The element manganese (Mn) has a first ionization energy of 7.43 eV. The first ionization energy of iron (Fe) is 7.90 eV. The first ionization energy of the cobalt (Co) atom is 7.88 eV. The first ionization energy of nickel (Ni) is 7.64 eV. The measured first ionization energy of copper (Cu) is 7.73 eV. Zinc (Zn) has a first ionization energy of 9.39 eV.